Computed values

BaAg2MnV2O8 in P-3, no. 147
functional: hybrid DFT (HSE06)
highest Mn on-site moment magnitude within atom-centered spheres: 4.20 Bohr magnetons

MnTeO4 in P2_1/c, no. 14
functional: hybrid DFT (HSE06)
highest Mn on-site moment magnitude within atom-centered spheres: 4.23 Bohr magnetons

Sr3Ni2O6 in R-3c
functional: hybrid DFT (HSE06)
highest Ni on-site moment magnitude within atom-centered spheres: 1.71 Bohr magnetons

CuF2 in Cmmm
functional: hybrid DFT (HSE06)
highest Cu on-site moment magnitude within atom-centered spheres: 0.80 Bohr magnetons
observed: CuF2 (P21/c): ordered moment = 0.75 μB (for Cu, at 1.9 K, by neutron diffraction, on a powder)

Rb2PaI5F in I4mm, no. 107
functional: hybrid DFT (HSE06)
highest Pa on-site moment magnitude within atom-centered spheres: 0.75 Bohr magnetons

Ba2RuNbO6 in Fm-3m, no. 225
functional: hybrid DFT (HSE06)
highest Ru on-site moment magnitude within atom-centered spheres: 0.64 Bohr magnetons

Mn4OF8 in Cc
functional: hybrid DFT (HSE06)
highest Mn on-site moment magnitude within atom-centered spheres: 4.21 Bohr magnetons

Rb2RaU2O7 in I4/mmm, no. 139
functional: hybrid DFT (HSE06)
highest U on-site moment magnitude within atom-centered spheres: 0.83 Bohr magnetons